Crystal & Space group & System & Method & Remark & Computed bandgap [eV] & experiment \\
\hline
C12H28O4P2Se4 & P-1, #2 & - & HSE06 & - & 3.33 & - \\
BaO4Pd3 & Pm-3n, #223 & - & HSE06 & - & 0.27 & - \\
Cr2O6SnZn & R3, #146 & - & HSE06 & - & 3.97 & - \\
C9H9ClN4O & P-1, #2 & - & HSE06 & - & 4.45 & - \\
Al5Ta & Amm2, #38 & - & LDA & - & 0.00 & - \\
AuSb2Si4 & C2/m, #12 & +2% biaxial strain in the (001) plane, other dimensions held & HSE06 & - & 0.00 & - \\
Ag4S2SiSnTe4 & Cm, #8 & +1.2% uniaxial strain along [010] & sX-LDA & - & 0.58 & - \\
C2Er7I12N & P-1, #2 & - & HSE06 & 4f levels left out & 1.82 & - \\
B2Mn5 & C2/c, #15 & +2% uniaxial strain along [010] & HSE06 & - & 0.00 & - \\
MoO48P16Sn3Zn4 & P1, #1 & - & r2SCAN & - & 2.43 & - \\
Cu2NbNi2Rh & Imm2, #44 & - & revTPSS & - & 0.00 & - \\
BiSbOS2 & P4/nmm & - & HSE06+D3(BJ) & - & 0.50 & - \\
RbK(OH)2 & P21 & - & HSE06 & - & 5.55 & - \\
Pb3S8SnSr3 & R-3m, #166 & - & HSE06 & - & 1.37 & - \\
CoNdSb3 & Pbcm, #57 & - & r2SCAN & 4f levels left out & 0.00 & - \\
IrPd5Si3 & I-4m2, #119 & - & HSE06 & - & 0.00 & - \\
Ba3Eu3NaO20Si6 & Ama2, #40 & - & HSE06 & - & 3.50 & - \\
Ba2Ge4SnZn3 & P-4m2, #115 & - & r2SCAN & - & 0.00 & - \\
CeO6U2 & Immm, #71 & - & HSE06 & - & 0.72 & - \\
ordered PbTe0.5Se0.5 & P4/mmm, #123 & - & HSE06 & - & 0.00 & PbTe0.5Se0.5 (alloy, Fm-3m): band gap = 0.3 eV (300 K, optical gap) \\
CoRh3S4Sb4 & R3, #146 & - & r2SCAN & - & 0.92 & - \\
CeN4Rb2U & P2/m, #10 & - & HSE06 & - & 2.55 & - \\
ordered Ga0.5Al0.5As & C2/m, #12 & - & HSE06 & - & 0.80 & - \\
LiSbS2 & R-3 & - & HSE06 & - & 1.93 & - \\
TiMnFePt & F-43m & +1.5% biaxial strain in the (001) plane & PBEsol & - & 0.00 & - \\
AlHRbSb & P3m1, #156 & - & PBEsol & - & 1.70 & - \\
i-MAX Al3C3W4Y2 & - & - & r2SCAN & - & 0.00 & - \\
HfCl4 (hafnium tetrachloride) & P2/c, #13 & start: r²SCAN & GW (G0W0 from r2SCAN) & - & 6.98 & - \\
Re4Ta2W & C2/m, #12 & - & r2SCAN+SOC & - & 0.00 & - \\
Np3CmO8 & R-3m, #166 & - & HSE06 & - & 1.63 & - \\
AuLaOTe & P4/nmm, #129 & - & HSE06 & - & 1.63 & - \\
NiPtScZn & F222, #22 & - & r2SCAN & - & 0.00 & - \\